BiCuSe3 in C2/m | r2SCAN+rVV10 | reflectivity for light of wavelength 450 nm 40 % | reflectivity for light of wavelength 550 nm 40 % | reflectivity for light of wavelength 633 nm 40 % | reflectivity for light of wavelength 650 nm 40 %
Ag3TiF9 in Cc | r2SCAN shifted to the HSE06 gap | b-axis refractive index at 589 nm 0.86 | n (λ = 589 nm, E at 9° to a) 1.13 | principal refractive index at 589 nm (axis nearly normal to the ab plane) 1.76
SrLa2Se3 in P-3m1 | HSE06 | calculated band gap Eg 0.00 eV
Mn3O2F4 in P42/mnm | r2SCAN+U | formation energy -2.55 eV/atom
HfTiCu in I4mm, (110) surface plane, d_slab = 4.3 Å | r2SCAN+D3(BJ)+SOC | electronic DOS in a window of about ±0.2 eV centered on the Fermi energy 1.528 states/eV per atom
SrBiCuSe3 in P21/m, free carriers (electrons) | r2SCAN+SOC (remark: The undoped crystal's own electrons and holes change the coefficient by 10 μV/K or more up to 10¹⁹ per cm³ at 600 K and up to 10²⁰ at 900 K, and the second set's often at heavier doping and lower temperature too. Those values hang on the gap, and on giving electrons and holes the same relaxation time. r2SCAN usually makes a gap too narrow. HSE06 gives these bands a gap of 0.93 eV) | Seebeck coefficient α for a doping density of 1e+18/cm³ at 900 K -102 uV/K | Seebeck coefficient α for a doping density of 1e+19/cm³ at 900 K -130 uV/K | Seebeck coefficient α for a doping density of 1e+20/cm³ at 900 K -173 uV/K | Seebeck coefficient α for a doping density of 1e+21/cm³ at 900 K -52 uV/K
Ga2BiP in I-42d | r2SCAN+rVV10 | energy separation between the two highest valence bands 0.09 eV
Ba2LaSbO6 in C2/m, neutral missing Ba atom, Ba-rich limit | r2SCAN | formation energy 9.18 eV
NiFeGaO4 in Imma | r2SCAN+U | average on-site force constant of Ni 245 N/m | average on-site force constant of Fe 304 N/m | average on-site force constant of Ga 266 N/m | average on-site force constant of O 219 N/m
LaMg3In2 in Immm | r2SCAN | number of interstitial electrons per formula unit 0.08
half-Heusler NbRuSb in F-43m | r2SCAN+SOC (remark: The undoped crystal's own electrons and holes change the coefficient by 10 μV/K or more up to 10¹⁸ per cm³ at 600 K and up to 10¹⁹ at 900 K, and the second set's often at heavier doping and lower temperature too. Those values, of which some even have their sign reversed, hang on the gap, and on giving electrons and holes the same relaxation time. HSE06 gives these bands a gap of 1.00 eV) | σ/τ at zero doping and T = 300 K 9.3e-05 ×10¹⁸ per Ω m s | σ/τ at zero doping and T = 600 K 0.059 ×10¹⁸ per Ω m s | σ/τ at zero doping and T = 900 K 0.65 ×10¹⁸ per Ω m s
Ge (110)/Sc interface | r2SCAN | energy per unit interface area -3.04 J m-2
AmOI in P4/nmm | r2SCAN+rVV10 | atomic volume 24.7 Å³ per atom [experimental value: volume = 24.68 Å³/atom (diffraction)]
PbO in R3, (11-20) surface | r2SCAN | surface energy σ 0.37 J m-2
chalcopyrite lithium gallium ditelluride | r2SCAN | ε_elec from r2SCAN 6.66
monocalcium gallate (CaGa2O4) in P21/c, N substituting for O, atomic position 4e: 0.14, 0.74, 0.07 | r2SCAN with HSE06 band edges | charge-state transition level (3+/2+) referenced to the VBM 0.95 eV | charge-state transition level (3+/2+) under the CBM 3.93 eV | charge-state transition level (0/1-) referenced to the VBM 2.93 eV | charge-state transition level (0/1-) under the CBM 1.95 eV